Calculated properties

When C15 HfZn2 [Fd-3m] (-0.8% biaxial strain in the (001) plane) is calculated with revPBE, the density of states within about 0.2 eV of the Fermi level is 1.139 states/eV per atom, the energy relative to the unstrained cell is 1.316 meV/atom and the mean in-plane stress, positive in tension is -1.613 GPa.
We ran PBEsol on NbTi3N4 [Cmmm] (on the lattice of HfTi3N4) and found that its density of states within about 0.2 eV of the Fermi level is 0.434 states/eV per atom.
When rock-salt TiC [Fm-3m, No. 225] is calculated with PBEsol, the density of states within about 0.2 eV of the Fermi level is 0.150 states/eV per atom, the mean Fermi velocity is 5.629 10⁵ m/s, the shear modulus (Hill average) is 191.2 GPa, the Young's modulus (Hill average) is 463.7 GPa, the elastic constant C11 is 559.4 GPa and the elastic constant C12 is 123.2 GPa. Experimentally, it has a shear modulus of 186 GPa (single crystal, 298 K), a Young's modulus of 451 GPa (fcc), a C11 of 513 GPa (single crystal, 298 K) and a C12 of 113 GPa.
When C3Si5 [P-4m2] is calculated with LDA, the density of states within about 0.2 eV of the Fermi level is 0.206 states/eV per atom.
When CoCu [P-6m2] is calculated with LAK, the density of states within about 0.2 eV of the Fermi level is 0.426 states/eV per atom, the mean Fermi velocity is 5.766 10⁵ m/s, the spin polarisation near the Fermi level is -37.57 % and the largest spin moment on one atom is 1.988 μB.
When the molybdenum phosphide MoP [I41md, No. 109] (with the lattice vectors of TaP) is calculated with PBEsol, the density of states within about 0.2 eV of the Fermi level is 0.656 states/eV per atom and the mean Fermi velocity is 3.781 10⁵ m/s.
When tetragonal LaC2 ((001) plane strained biaxially by +1%) is calculated with PBEsol, the density of states within about 0.2 eV of the Fermi level is 0.340 states/eV per atom, the mean Fermi velocity is 7.278 10⁵ m/s, the Drude plasma energy (mean over directions) is 5.692 eV, the Drude plasma energy (in the basal plane) is 5.247 eV, the Drude plasma energy (along c) is 6.492 eV and the resistivity times mean free path, ρλ (mean over directions) is 12.40 10⁻¹⁶ Ω m².
When Zr2VCN2 [P-3m1] is calculated with r2SCAN (remark: doubtful), the density of states within about 0.2 eV of the Fermi level is 0.438 states/eV per atom, the Drude plasma energy (mean over directions) is 4.086 eV, the Drude plasma energy (in the basal plane) is 4.160 eV, the Drude plasma energy (along c) is 3.934 eV, the resistivity times mean free path, ρλ (mean over directions) is 13.98 10⁻¹⁶ Ω m² and the resistivity times mean free path, ρλ (in the basal plane) is 12.03 10⁻¹⁶ Ω m².